Calculated properties

formula; symmetry; system; functional; remark; result; experimental value
Ag3PdHf2; P4mm, No. 99; -; r2SCAN meta-GGA; -; bulk elastic modulus 142 GPa; -
GeSb6S10; R-3m, No. 166; +3% equibiaxial strain in (0001); B3PW91; -; calculated bandgap 1.02 eV; -
Sm2Ru3Sn5; I-43m; -; r2SCAN meta-GGA; -; E_form -0.49 eV/atom; -
Bi4F15; R-3c; -; r2SCAN meta-GGA; -; magnetization M 0.03 μB/atom; -
FeYSr2O6; Fm-3m, No. 225; -; PBEsol+U; -; maximum local spin moment 2.633 μ_B; -
Al2CuRh4Ni; P4/mmm, No. 123; -; r2SCAN+SOC; -; spin magnetization μ₀M 0.26 T; -
TaTlS3; Pnma, No. 62; -; r2SCAN meta-GGA; -; E_form -0.96 eV/atom; -
Na3BN2; P21/c; -; r2SCAN meta-GGA; -; volume 13.6 Å³/atom; volume 13.87 Å³/atom (diffraction)
C5H13NO; P212121, No. 19; -; r2SCAN+SOC; -; "spin-splitting energy ΔE (VB) 1 meV; conduction band spin-splitting energy 0.00 meV"; -
amorphous 35.1La2O3-64.9HfO2 (mol%); -; -; r2SCAN+rVV10; a learned potential made the glass; "dens. 7.533 g/cm3; E 96.637 GPa; average coordination number of the cations 6.443; average nearest-neighbor bond length 2.302 Å; formation energy per atom (E_form) -3.751 eV/atom"; -
CrPt; C2/m; -; r2SCAN meta-GGA; -; "maximum atomic magnetic moment μ_max 3.29 μ_B; μ0M 0.00 T; spin polarization ratio at the Fermi energy (absolute value) 0.00 %; FM stabilisation energy against the most favourable competing order -501 meV per magnetic atom"; CrPt (CuAu (L1_0) type, P4/mmm): ordered moment 2.24 μB (for Cr, 298 K, neutron diffraction)
NbCu3O4; I-42m, No. 121; -; HSE06+SOC; -; undoped electrical conductivity over relaxation time at 900 K 0.0042 ×10¹⁸ per Ω m s; -
GaAlIn4P2As4; Cm, No. 8; +0.75% equibiaxial strain in (001); r2SCAN+SOC; -; calculated bandgap 0.46 eV; -
SnNaS2; R-3m, No. 166; -; r2SCAN meta-GGA; -; bulk elastic modulus 47 GPa; -
Ba3OsO7; P4/mbm; -; r2SCAN meta-GGA; -; bulk elastic modulus 83 GPa; -
ZnLaCsTe3; Cmcm, No. 63; -; r2SCAN+rVV10; -; bulk elastic modulus 20 GPa; -